DFT results

harmonic phonons (r2SCAN, with PBEsol+U's Born charges) predicts that Ni(OH)2 [P4_12_12] has an ω_upper/ω_lower of the lowest phonon gap (r2SCAN, 1 if none) of 1.06, a zero-point energy (r2SCAN) of 168.2 meV per atom, a r2SCAN vibrational entropy at 298 K of 62.0 J/(mol K) and a r²SCAN-calculated harmonic lattice heat capacity Cv at 298 K of 69.0 J/(mol K). Experiment gives Ni(OH)2 (P-3m1) a heat capacity of 82 J/(mol K) (298.15 K, low-temperature calorimetry). Experiment gives Ni(OH)2 (P-3m1) a standard entropy of 79.5 J/(mol K) (298 K). r2SCAN, harmonic gives BeWN2 [P6_3mc] (element: Be) an ω_upper/ω_lower of the lowest phonon gap (r2SCAN, 1 if none) of 1.05, a zero-point energy (r2SCAN) of 93.1 meV per atom, a r2SCAN vibrational entropy at 298 K of 47.6 J/(mol K), a mean vibration frequency of beryllium atoms with the r²SCAN meta-GGA of 542 cm^-1, a r²SCAN average force constant of beryllium of 178 N/m and an RMS displacement of Be along one axis at 0 K (r2SCAN) of 0.0627 angstrom.